Computed values

Formula; Symmetry; Case; Method; Remark; E_form [eV atom⁻¹]; measured
orthorhombic SiGe5; Imm2, No. 44; -; PBEsol; -; 0.01; -
orthorhombic Au2ZrHf; Pmmm, No. 47; -; SCAN+rVV10; -; -0.69; -
orthorhombic Ir2Au3PtFe2; Pmmm, No. 47; -; optB88-vdW; doubtful: it includes the strain energy of another functional's geometry; 0.23; -
hexagonal AlPtMn; P-62m, No. 189; -; r2SCAN; -; -0.69; -
tetragonal HgNi6Mn; P4/mmm, No. 123; -; vdW-DF; doubtful: it includes the strain energy of another functional's geometry; 0.08; -
tetragonal FeHoSi; P4/nmm, No. 129; -; r2SCAN; -; -0.56; -
CaMg4Ga2; P42/mnm; -; r2SCAN; -; -0.24; -
hexagonal CdBaOS; P6_3mc, No. 186; -; r2SCAN; -; -1.91; -
orthorhombic Cs2Ba3P4O14; P2_12_12_1, No. 19; -; BEEF-vdW; -; -2.67; -
Ca2Ni2Cu; Immm; -; AM05; doubtful: it includes the strain energy of another functional's geometry; -0.10; -
CaTa2O6; Pnma; -; PBEsol; -; -3.08; -
cubic ZnCo6Sc12; Im-3, No. 204; -; r2SCAN; -; -0.16; -
monoclinic Ga2HfF8; C2/m, No. 12; -; r2SCAN; -; -3.23; -
trigonal Al3NiCoRu; P-3m1, No. 164; ordered P-3m1 structure with 0% unlike-atom pairs; r2SCAN; -; -0.67; -
monoclinic Ag3Cu2NiIr; Cm, No. 8; -; SevenNet-l3i5 (machine-learned potential); -; 0.26; -
Pd0.746Au0.254; Fm-3m, No. 225; substitutionally disordered alloy; r2SCAN; -; -0.04; -
NbV2Ir5; Amm2; -; MS1; -; -0.55; -
SrYMg4Ir2; Amm2; -; r2SCAN; -; -0.39; -
hexagonal Ti6Si2P; P-62m, No. 189; -; r2SCAN; -; -0.90; -
hexagonal In12Pd7Ca2; P-6, No. 174; -; r2SCAN; -; -0.55; -
monoclinic Sn3InLa3; C2/m, No. 12; -; r2SCAN; -; -0.81; -
LiCuThS3; Cmcm; -; r2SCAN; -; -1.54; -
Cu2GeSe3; Cc; -; LDA; doubtful: it includes the strain energy of another functional's geometry; -0.21; formation enthalpy -170 kJ/mol (at 298 K, by electromotive force measurements)
Ni2CuGa2; P4/mbm; -; r2SCAN; -; -0.22; -